Calculated properties

## Fe₃O₁₂P₃Sr in Imma
r2SCAN+U results
volume: 12.2 Å³/atom
lab value: volume = 12.06 Å³/atom (diffraction)